crystal  symmetry  method  result  lab value
zinc-blende ZnS  F-43m  MACE-MPA-0 (machine-learned potential)  Hill shear modulus 30.99 GPa; isotropic Young's modulus in the Voigt–Reuss–Hill (VRH) scheme 81.15 GPa; stiffness matrix element C11 93.14 GPa; stiffness matrix element C12 59.77 GPa; stiffness matrix element C44 46.86 GPa; polycrystalline Poisson's ratio ν (Hill average) 0.309  shear modulus = 33 GPa (cubic, 293 K, polycrystal average from single-crystal data), Young's modulus = 74.5 GPa (zinc blende), C11 = 107.9 GPa (cubic, single crystal, 298 K), C12 = 65.1 GPa (cubic, single crystal, 193 K), C44 = 45.1 GPa (cubic, single crystal, 298 K, adiabatic), Poisson's ratio = 0.318 (isotropic average of measured elastic constants)
K₄ZnAsP  R3m  PBE+D3  effective mass of electrons 0.24 m0  -